First-principles data

compound & symmetry & expt. & method & heat capacity at constant pressure at 300 K by PBEsol [J/(mol K)] \\
\hline
Hg4 Pd2 Pr1 Tl3 & I4/mmm, no. 139 & - & PBEsol, quasi-harmonic to first order, at constant pressure, with the electrons' part, if any & 257 \\
K6 Po2 Te1 & I4/mmm, no. 139 & - & PBEsol, quasi-harmonic to first order, at constant pressure, with the electrons' part, if any & 228.6 \\
PrMgPdZn3 & Amm2 & - & PBEsol, quasi-harmonic to first order, at constant pressure, with the electrons' part, if any & 149.4 \\
chalcopyrite magnesium silicon arsenide (MgSiAs2) & I-42d, no. 122 & - & PBEsol, quasi-harmonic to first order, at constant pressure & 89.2 \\
N6 Pr3 Ta2 & I4/mmm, no. 139 & - & PBEsol, quasi-harmonic to first order, at constant pressure, with the electrons' part, if any & 227 \\
Ba1 Ca1 Cl4 & C2/c, no. 15 & - & PBEsol, quasi-harmonic to first order, at constant pressure & 147.0 \\
Zr2RuSi2 & P4/mbm & - & PBEsol, quasi-harmonic to first order, at constant pressure, with the electrons' part, if any & 112.5 \\
tungsten aluminum boride MAB phase (WAlB) & - & - & PBEsol, quasi-harmonic to first order, at constant pressure, with the electrons' part, if any & 59.1 \\
TiRh9 & P4/m & - & PBEsol, quasi-harmonic to first order, at constant pressure, with the electrons' part, if any & 247 \\
B1 C5 La1 & Amm2, no. 38 & - & PBEsol, quasi-harmonic to first order, at constant pressure & 88.2 \\
Os2 Pr1 Si2 & I4/mmm, no. 139 & - & PBEsol, quasi-harmonic to first order, at constant pressure & 114.0 \\
Ac1 Pd1 Sn1 & Imm2, no. 44 & - & PBEsol, quasi-harmonic to first order, at constant pressure, with the electrons' part, if any & 76.2 \\
half-Heusler TiPtGe & F-43m & - & PBEsol, quasi-harmonic to first order, at constant pressure, with the electrons' part, if any & 69.9 \\
scheelite-type lead molybdate (PbMoO4) & - & heat capacity = 119.7 J/(mol K) (298.15 K, evaluated compilation) & PBEsol, quasi-harmonic to first order, at constant pressure, with the electrons' part, if any & 121.2 \\
In1 Pd2 Tb2 & P4/mbm, no. 127 & - & PBEsol, quasi-harmonic to first order, at constant pressure, with the electrons' part, if any & 127.0 \\
B4 C1 Zr3 & R-3m, no. 166 & - & PBEsol, quasi-harmonic to first order, at constant pressure, with the electrons' part, if any & 134.4 \\
Pd2 Sn1 Th2 & P4/mbm, no. 127 & - & PBEsol, quasi-harmonic to first order, at constant pressure, with the electrons' part, if any & 126.5 \\
Be2 Mg1 P2 & P-3m1, no. 164 & - & PBEsol, quasi-harmonic to first order, at constant pressure, with the electrons' part, if any & 101.5 \\
Ge1 O8 Th2 Ti1 & I-4m2, no. 119 & - & PBEsol, quasi-harmonic to first order, at constant pressure & 233 \\
antifluorite Rh2As & - & - & PBEsol, quasi-harmonic to first order, at constant pressure, with the electrons' part, if any & 71.4 \\
Be1 Pd1 Pt1 & P4/mmm, no. 123 & - & PBEsol, quasi-harmonic to first order, at constant pressure, with the electrons' part, if any & 68.4 \\
Zr5Ir3N & P63/mcm & - & PBEsol, quasi-harmonic to first order, at constant pressure, with the electrons' part, if any & 216.0 \\
Al1 N1 Sc3 & Pm-3m, no. 221 & - & PBEsol, quasi-harmonic to first order, at constant pressure, with the electrons' part, if any & 109.0 \\
C1 Ga1 Nb1 Sc1 & P6_3mc, no. 186 & - & PBEsol, quasi-harmonic to first order, at constant pressure & 84.0 \\
Ge1 La1 Rh1 Si1 & Cmcm, no. 63 & - & PBEsol, quasi-harmonic to first order, at constant pressure & 96.4 \\
orthorhombic NiGe & Pnma & - & PBEsol, quasi-harmonic to first order, at constant pressure & 47.8 \\
Ga8 Ir4 La1 Ru4 & I4/mmm, no. 139 & - & PBEsol, quasi-harmonic to first order, at constant pressure, with the electrons' part, if any & 416 \\
Al1 Ge2 Y2 & P4/mbm, no. 127 & - & PBEsol, quasi-harmonic to first order, at constant pressure, with the electrons' part, if any & 122.5 \\
CeOs4P12 & Im-3 & - & PBEsol, quasi-harmonic to first order, at constant pressure, with the electrons' part, if any & 362 \\
Hg1 Yb2 & Pnma, no. 62 & - & PBEsol, quasi-harmonic to first order, at constant pressure, with the electrons' part, if any & 79.5 \\
CaRh3B2 & P6/mmm & - & PBEsol, quasi-harmonic to first order, at constant pressure & 128.4 \\
Cu2 P5 Si3 & Imm2, no. 44 & - & PBEsol, quasi-harmonic to first order, at constant pressure, with the electrons' part, if any & 210 \\